Simulation summary

We ran r2SCAN+U+rVV10 on FeCr2O8(NO2) in C2/m and found that its volume is 12 Å³/atom.

We ran DFT (r2SCAN) on CaSc₂Pt₂ in I4/mmm and found that its shear modulus is 22.6 GPa, its Young's modulus is 62.5 GPa, its Poisson ratio is 0.38, its density is 7.71 g/cm³, its hydrostatic bulk modulus is 89.6 GPa and its universal anisotropy index is 0.47.

We ran DFT (r2SCAN) on calcium titanate-type MgAl₂O₄ (at T = 600 K) and found that its lattice thermal conductivity is 7.6 W/(m K), its isotopically pure lattice thermal conductivity is 7.6 W/(m K), its lattice thermal conductivity in 100 nm grains is 6.6 W/(m K), its lattice thermal diffusivity is 1.8 mm²/s, its isochoric heat capacity is 4.35 MJ/(m³ K) and its heat capacity weighted anharmonic linewidth percent of frequency is 3.7.

We ran r2SCAN + spin-orbit coupling on V₃WFe₂ in Cmmm and found that its spin magnetisation is 0.22 T.

When Hf₂MnPt₉ in P4/mmm is calculated with DFT (r2SCAN), the sizes of spin moments (with spin-orbit coupling, Mn) is 4.20 μB.

We ran r2SCAN+rVV10 on MgSnSb2 in I-42d and found that its field gradient Vzz (Sb) is -33.4 ×10²¹ V/m², its field gradient's asymmetry (Sb) is 0.66, its quadrupole coupling size (Sb) is 438 MHz and its highest NQR line (Sb) is 123 MHz.

We ran r2SCAN with HSE06 band edges on the Hᵢ defect in CuPdSbS₃ in P2₁2₁2₁ and found that its zero phonon line (hole capture at charge -1) is 0.81 eV, its relaxation energy (hole capture at charge -1) is 0.18 eV, its mean phonon energy (hole capture at charge -1) is 58 meV, its classical barrier to nonradiative capture (hole capture at charge -1) is 0.57 eV, its emission peak if radiative (hole capture at charge -1) is 0.64 eV and its emission width at 300 K (hole capture at charge -1) is 0.27 eV.

We ran DFT (r2SCAN) on Cs2In2As2O7 in Imm2 and found that its volume is 23 Å³/atom.

We ran DFT (r2SCAN) on alpha-KErW₂O₈ and found that its hole mass (at 11° from the normal to the ab plane) is 3.4 m_e, its hole mass (at 11° from a) is 4.4 m_e and its hole mass (along b) is 24 m_e.

We ran r2SCAN+rVV10 on K₆Po₂O in P-3m1 and found that its mean Bader charge (K) is 0.75 e, its mean Bader charge (Po) is -1.50 e and its mean Bader charge (O) is -1.51 e.

When TaNi₂Al₅ in I4/mmm is calculated with DFT (r2SCAN), the shear modulus is 97.0 GPa, the Young's modulus is 241 GPa, the Poisson ratio is 0.24, the density is 6.55 g/cm³, the hydrostatic bulk modulus is 154 GPa and the universal anisotropy index is 0.20.

When HfCu₂Ga₂ in P4/nmm is calculated with DFT (r2SCAN), the states at the Fermi level is 0.36 per eV per atom.

We ran DFT (PBEsol) on RbNaCdS₂ in I-4m2 and found that its hole mass (harmonic mean over directions) is 0.671 m_e, its shear modulus (Hill average) is 9.36 GPa, its Young's modulus (Hill average) is 24.75 GPa, its elastic constant C11 is 56.15 GPa and its elastic constant C12 is 11.54 GPa.

We ran DFT (r2SCAN) on Y₃Mg₃PtCu₂ in P-62m and found that its formation energy is -0.5 eV/atom.

We ran PET-OMat-S (machine-learned potential) on ordered Hf₀.₂Zr₀.₈Zn in P4/mmm and found that its lowest optical phonon at the zone centre (negative if imaginary) is 53.92 cm⁻¹.

When FrPbAs in R3m is calculated with r2SCAN+rVV10, the quadrupole coupling size (As) is 62.5 MHz and the highest NQR line (As) is 31.3 MHz.

We ran DFT (PBEsol) on AlNbO4 in F-43m and found that its bulk modulus is 95 GPa.

We ran r2SCAN+rVV10 on Ga₂Sn₃Br₈ in C2/m and found that its energy above hull is 95 meV/atom, its cohesive energy is 2.85 eV/atom, its density is 4.27 g/cm³ and its formation energy with spin-orbit coupling is -0.667 eV/atom.

We ran r2SCAN+rVV10 on the (001) facet of CuSiO₃ in Pmma (top layer O (out of SiO), then Si (out of SiO) and 2 O) and found that its theoretical gap at face is 1.61 eV.

We ran DFT (r2SCAN) on TiPdGe in P-62m and found that its volume is 16 Å³/atom. Measurements on it find a volume of 15.52 Å³/atom (293 K, diffraction).

When Y₂Ir₃Ga in P6₃/mmc is calculated with DFT (r2SCAN), the bulk modulus is 176 GPa.

We ran r2SCAN+rVV10 on K2UNp2Se6 in C2/m and found that its electron effective mass is 1.50 m_e.

We ran HSE06+D3 on HgAlSI in P3m1 and found that its density is 5.239 g/cm³, its mean distance to the nearest neighbour is 2.725 Å, its lattice constant a is 3.753 Å, its lattice constant c is 10.05 Å and its mean distance from the I site to its first shell of neighbours is 2.444 Å.

When CsCrCl₃ in C2/c is calculated with r2SCAN+U+rVV10, the distance to the next valence band of its spin is 0.00 eV.